orthorhombic Ba4Mg2CuAuSn4 in Imm2, No. 44 by DFT-r2SCAN → formation enthalpy -0.60 eV atom⁻¹
Ir2RhTe8 in P-1 by rSCAN (remark: doubtful: it includes the strain energy of another functional's geometry) → formation enthalpy -0.32 eV atom⁻¹
tetragonal Cs2TeCl2Br4 in I4/mmm, No. 139 by DFT (LDA) → formation enthalpy -1.47 eV atom⁻¹
PbZrO3 in Amm2 by DFT-HSE06 → formation enthalpy -2.53 eV atom⁻¹
Ba6Ag2Ga in Fmmm by r²SCAN+rVV10 → formation enthalpy -0.22 eV atom⁻¹
BaTeF6 in C2/m by rev-vdW-DF2 → formation enthalpy -2.65 eV atom⁻¹
cubic Ce4Rh12Si in Im-3m, No. 229 by DFT-r2SCAN → formation enthalpy -0.75 eV atom⁻¹
Sc0.75Hf0.25Al3 in Pm-3m, No. 221, chemically disordered alloy by DFT-r2SCAN → formation enthalpy -0.47 eV atom⁻¹
tetragonal MgVRh in I4/mmm, No. 139 by DFT-r2SCAN → formation enthalpy -0.38 eV atom⁻¹
tetragonal Mn4Co2GeSi in P-4m2, No. 115 by DFT-r2SCAN → formation enthalpy -0.22 eV atom⁻¹
tetragonal Ag3Cu4F12 in I4/mmm, No. 139 by DFT-r2SCAN → formation enthalpy -1.61 eV atom⁻¹
trigonal Ca2SrO3 in P-3m1, No. 164 by DFT-PBEsol → formation enthalpy -2.97 eV atom⁻¹
triclinic RbCe2Br8 in P-1, No. 2 by r²SCAN+U → formation enthalpy -1.97 eV atom⁻¹
tetragonal Ba5Au2O8 in I4/mmm, No. 139 by DFT (LDA) (remark: doubtful: it includes the strain energy of another functional's geometry) → formation enthalpy -2.29 eV atom⁻¹
FrBiCdCl6 in P312 by r²SCAN+rVV10 → formation enthalpy -1.54 eV atom⁻¹
tetragonal Mg2Y in I4/mmm, No. 139 by SCAN+rVV10 → formation enthalpy -0.06 eV atom⁻¹ [measured: Mg2Y (P63/mmc): formation enthalpy -42.61 kJ/mol (calorimetry)]
monoclinic Cs2Ac2NpS6 in C2/m, No. 12 by r²SCAN+rVV10 → formation enthalpy -2.08 eV atom⁻¹
monoclinic Na3TbBi2S6 in C2/m, No. 12 by DFT-r2SCAN → formation enthalpy -1.30 eV atom⁻¹
hexagonal TiMoS2Te2 in P-6m2, No. 187 by SOGGA (remark: doubtful: it includes the strain energy of another functional's geometry) → formation enthalpy -0.73 eV atom⁻¹
monoclinic SrCa2PbSe4 in P2/m, No. 10 by r²SCAN+rVV10 → formation enthalpy -1.92 eV atom⁻¹
cubic CaYRh2 in Fm-3m, No. 225 by DFT-r2SCAN → formation enthalpy -0.61 eV atom⁻¹
tetragonal BaPtN in P42/mmc, No. 131 by MS-B86bl (remark: doubtful: it includes the strain energy of another functional's geometry) → formation enthalpy -0.52 eV atom⁻¹
monoclinic Ca2PtInO6 in P21/c, No. 14 by DFT-r2SCAN → formation enthalpy -1.98 eV atom⁻¹
Mo2S3 in P-1 by r²SCAN+rVV10 → formation enthalpy -0.85 eV atom⁻¹ [measured: Mo2S3 (P21/m): formation enthalpy -407.1 kJ/mol]
monoclinic Sr2FeSbO6 in C2/m, No. 12 by r²SCAN+rVV10 → formation enthalpy -2.46 eV atom⁻¹
Fe3ReO8 in C2 by DFT-r2SCAN → formation enthalpy -1.58 eV atom⁻¹
triclinic Be4Zn3CdSe8 in P1, No. 1 by OFR2 (remark: doubtful: it includes the strain energy of another functional's geometry) → formation enthalpy -0.78 eV atom⁻¹
orthorhombic Sc3Zr in Pmm2, No. 25 by PET-OMAD-S (machine-learned potential) → formation enthalpy -0.01 eV atom⁻¹
SrPtCuZn in R3m by vdW-DF-cx (remark: doubtful: it includes the strain energy of another functional's geometry) → formation enthalpy -0.45 eV atom⁻¹
ZrGa3 in I4/mmm by DFT-r2SCAN → formation enthalpy -0.51 eV atom⁻¹
Zr6RhIn in R-3 by DFT-r2SCAN → formation enthalpy -0.30 eV atom⁻¹
tetragonal Ir2ZrIn in I4/mmm, No. 139 by DFT-r2SCAN → formation enthalpy -0.73 eV atom⁻¹